DFT results

Formula & Symmetry & System & Theory & Remark & Result & experiment \\
\hline
ordered Ba1.5Sr0.5Ni & C2/m, No. 12 & - & r2SCAN+rVV10 & - & modulus of elasticity in shear 7.7 GPa; elastic modulus 19.1 GPa; Poisson's coefficient ν 0.25; volumetric mass density 4.10 g/cc; bulk modulus of elasticity 11.8 GPa; A^U 1.3 & - \\
ZnIn2SiN4 & Pc & - & r2SCAN & - & formation energy from the elements -0.4 eV/atom & - \\
Ba2CeGeO6 & Fm-3m, No. 225 & - & HSE06 & with a line 84% as strong at 312 cm⁻¹ & HSE06 frequency of the strongest IR mode 226 cm-1 & - \\
O4Y2 & C2/m, No. 12 & electrons as charge carriers & r2SCAN+SOC & - & Seebeck coefficient α for a doping density of 1e+18/cm³ at 900 K -813 μV K⁻¹; Seebeck coefficient α for a doping density of 1e+19/cm³ at 900 K -615 μV K⁻¹; Seebeck coefficient α for a doping density of 1e+20/cm³ at 900 K -417 μV K⁻¹; Seebeck coefficient α for a doping density of 1e+21/cm³ at 900 K -226 μV K⁻¹ & - \\
B1 LaS & - & - & r2SCAN+rVV10 & - & density of states within about 0.2 eV of the Fermi energy 0.547 states/eV per atom & - \\
Ga2PoSe4 & I4/m, No. 87 & - & r2SCAN+rVV10 shifted to the HSE06 gap & - & computed excess of the optical onset over the energy gap 0.49 eV; direct absorption onset at α = 10 μm⁻¹ 2.83 eV; absorption coefficient at 589 nm from direct transitions 0.00 per μm; ideal PCE at 0.5 μm absorber thickness (direct transitions only) 8.7 % & - \\
BrInSb2Se4 & C2/m, No. 12 & at the r2SCAN+rVV10 geometry & r2SCANh & - & computed E_g^dir 1.78 eV & band gap = 1.35 eV (UV-vis diffuse reflectance) \\
F6GaMo & R-3, No. 148 & at 600 kelvin & r2SCAN+U & - & force from third-order IFCs as % of that from second-order IFCs at classical thermal displacements 26; 4ph percentage of the scattering rate of heat-carrying modes 17; coherence contribution to lattice thermal conductivity in percent 11 & - \\
SeTe2Zn3 & Cc, No. 9 & Se vacancy (V_Se) & r2SCAN+rVV10 with HSE06 band edges & - & ZPL position for hole capture by a center of charge +1 1.29 eV; relaxation energy E_rel (hole capture, initial charge +1) 1.15 eV; ⟨ħω⟩ (h⁺ capture, initial q = +1) 10 meV; lower bound to the Huang-Rhys S factor for hole capture at a centre in charge state +1 111.6; classical NMP hole-capture barrier (initial charge state +1) 0.00 eV & - \\
Ba5InZn4 & P4/mmm, No. 123 & - & r2SCAN & - & ρ × λ (worst axis) 23.9 ×10⁻¹⁶ Ω m² & - \\
La4PSe3 & I4/mmm, No. 139 & - & PBEsol & - & elastic stiffness c33 191.3 GPa; elastic stiffness c44 22.70 GPa; polycrystalline Poisson's ratio ν (Hill average) 0.279; longitudinal acoustic velocity (polycrystalline average) 4.582 km s⁻¹; polycrystalline transverse sound velocity 2.537 km s⁻¹; θ_D from elastic constants 280.2 K & - \\
CuMo2O7 & P2/c, No. 13 & - & r2SCAN+U & - & volumetric mass density 4.00 g/cc; decomposition energy ΔE_d (compound minus competing phases) 58 meV/atom & - \\
Ac2CoFe3Si4 & P-4m2, No. 115 & - & r2SCAN & - & Ac 6d contribution to N(E_F) in states per eV per Ac atom 0.40; Ac 5f contribution to N(E_F) in states per eV per Ac atom 0.090; Fe 3d contribution to N(E_F) in states per eV per Fe atom 0.83; Co 3d contribution to N(E_F) in states per eV per Co atom 0.53; Si 3p contribution to N(E_F) in states per eV per Si atom 0.17 & - \\
Ca2GaPt7Si3 & I-4m2, No. 119 & neutral Pt vacancy (V_Pt) (site 2 of 4), 26-atom supercell, elemental reference states & SCAN+rVV10 & doubtful: it includes the strain energy of another functional's geometry & E_f 2.8 eV & - \\
FeGa2S4 & I-4, No. 82 & - & r2SCAN & - & ⟨μ_spin(Fe)⟩ including induced moments 4 μ_B & - \\
Sc2IrPt & P4/mmm & (110) surface, 4.5 Å film & LDA & doubtful: it includes the strain energy of another functional's geometry & surface energy per unit area 1.8 J m-2 & - \\
Co6MoTa & P-6m2, No. 187 & - & r2SCAN & - & magnitude of C_Q(Mo) 2.00 MHz; maximum molybdenum nuclear quadrupole resonance (NQR) frequency 0.560 MHz & - \\
BaGa2Mg2Pd2 & R-3m, No. 166 & - & r2SCAN & - & R at λ = 450 nm 36 %; R at λ = 550 nm 60 %; R at λ = 633 nm 65 %; R at λ = 650 nm 65 % & - \\
GeMgO3 & R32, No. 155 & - & LDA & doubtful & directionally averaged hole effective mass (harmonic mean) 2.443 m0 & - \\
CsDyZnTe3 & Cmcm & - & r2SCAN+rVV10 & - & rms vibrational amplitude of Zn in the a direction at 298 K 0.130 Å; rms displacement of Zn along the b axis at 298 K 0.147 Å; √⟨u_c²⟩ of Zn at 298 K 0.118 Å; rms vibrational amplitude of Te in the a direction at 298 K 0.110 Å; rms displacement of Te along the b axis at 298 K 0.122 Å; √⟨u_c²⟩ of Te at 298 K 0.112 Å & - \\
Se5Sn4TeZn2 & P3m1, No. 156 & - & PET-OMat-S (machine-learned potential) & without LO-TO splitting & maximum zone-center phonon frequency (no LO-TO splitting) 227 cm-1 & - \\
AlGa3S2SeTe & P1, No. 1 & ordered P1 structure with 50% unlike-atom pairs & MACE-MPA-0+D3(BJ) (machine-learned potential) & - & polycrystalline shear modulus in the Voigt-Reuss-Hill approximation 17.94 GPa; polycrystalline Young's modulus (Hill) 44.92 GPa; frequency of the highest optical mode at Γ in the computed cell 366.1 cm-1; total energy with respect to the Cm-ordered phase 18.15 meV/atom; polycrystalline Poisson's ratio ν (Hill average) 0.252 & - \\
interface between Rh2Sn and ZnO(0001) & - & - & r2SCAN with HSE06 band edges & this method failed its lab check & electron injection barrier -0.37 eV; hole injection barrier 2.87 eV & - \\
BaF8MgZn2 & P-1, No. 2 & - & r2SCAN & - & elastic constant C45 7.0 GPa; elastic constant C46 6.5 GPa; elastic constant C56 5.0 GPa & - \\
BaO8P2Te & C2/m, No. 12 & - & HSE06 & - & computed band gap E_g 4.2 eV & - \\
IrPdZr3 & Cmcm, No. 63 & - & r2SCAN & - & elastic constant C11 221 GPa; elastic constant C12 122 GPa; elastic constant C13 134 GPa; elastic constant C22 165 GPa; elastic constant C23 125 GPa; elastic constant C33 220 GPa & - \\
Ba4Hf3O10 & I4/mmm & (001) surface, ending in O over Ba, from the bulk band edges & HSE06 & - & surface electron affinity -0.5 eV & - \\
Ca5Ga4Ge & P4/mmm, No. 123 & - & r2SCAN+rVV10 & - & formation energy from the elements -0.5 eV/atom & - \\
GaNbO4 & P2/c, No. 13 & - & r2SCAN shifted to the HSE06 gap & - & refractive index along the b axis at 589 nm 2.16; refractive index n at 19° from [100] (λ = 589 nm) 2.25; n at 589 nm along the indicatrix axis 18° from the crystallographic c axis 2.30 & - \\
AgBi2O6Ta & P21/c, No. 14 & - & r2SCAN & - & modulus of elasticity in shear 41.1 GPa; elastic modulus 105 GPa; Poisson's coefficient ν 0.27; volumetric mass density 9.03 g/cc; bulk modulus of elasticity 66.7 GPa; A^U 1.4 & - \\
C2HfS2Ti3 & P3m1, No. 156 & - & r2SCAN & - & modulus of elasticity in shear 140 GPa; elastic modulus 335 GPa; Poisson's coefficient ν 0.20; volumetric mass density 6.51 g/cc; bulk modulus of elasticity 184 GPa; A^U 0.06 & - \\
Ba6PtS5 & C2/m, No. 12 & - & r2SCAN+rVV10 & - & m*_DOS (electrons) 3.2 m0; N_c at 300 K 1.5e+20 per cm³; energy difference between the first and second conduction bands 0.16 eV; hole effective mass 2.0 m0; effective hole mass for density of states calculations 9.8 m0; N_V (300 K) 7.7e+20 per cm³ & - \\